Task: estimate the r²SCAN result for orthorhombic ZrNiB2 (Pnma, no. 62).
Answer: formation energy -0.8 eV per atom

Task: estimate the r²SCAN result for triclinic LiFe5O8 (P1, no. 1).
Answer: formation energy -1.7 eV per atom

Q: What does r²SCAN give for orthorhombic Lu2ZrF10 (Pmma, no. 51)?
A: The density is 4.45 g/cm³ and the cohesive energy is 5.98 eV/atom.

Task: estimate the LDA result for hexagonal BN (P63/mmc, no. 194).
Answer: volume 5 Å³ per atom
Experiment gives BN (F-43m) a volume of 5.91 Å³/atom (diffraction).

Task: estimate the r²SCAN result for monoclinic CaCO3 (P21, no. 4).
Answer: static dielectric constant 10
In experiments on CaCO3 (calcite, R-3c), the static permittivity is 8 (300 K).

Task: estimate the PBEsol with the coupling to phonons result for SrPdSi3 (I4mm).
Answer: Sommerfeld coefficient γ 5.52 mJ/(mol K²)

Q: What does Boltzmann equation in PET-MAD, on a structure that the potential relaxed and DFT didn't give for orthorhombic Li3Sr2Cu2N3 (Cmmm, no. 65) (temperature: 300)?
A: The share of the lattice thermal conductivity that is tunnelling between modes at 300 K by the Boltzmann equation in a learned potential is 3 %, the share of the heat-carrying phonons' scattering that is by four-phonon collisions at 300 K by the Boltzmann equation in a learned potential is 11 % and the free path beyond which half of the heat is carried at 300 K by the Boltzmann equation in a learned potential is 17.8 nm.

Task: estimate the phonons alone in r2SCAN, at 300 K result for orthorhombic Sr3Al2Ge2 (Immm, no. 71).
Answer: mean free path of electrons at 300 K in r2SCAN 7.7 nm

Q: What does HSEsol give for MgCdSi2As4 (I-4)?
A: The calculated band gap is 1.8 eV.

Q: What does r2SCAN+rVV10 give for trigonal Ba2ZnCl6 (P-3, no. 147)?
A: The magnetic moment is 0.0 μB per atom.

Q: What does PET-OMAD-S (machine-learned potential) give for hcp Y (P63/mmc) (at 1 GPa) (remark: without LO-TO splitting)?
A: The highest zone-center phonon is 126 cm⁻¹.

Q: What does r²SCAN give for rhombohedral PtTiF6 (R-3, no. 148)?
A: The magnetic moment is 0.0 μB per atom.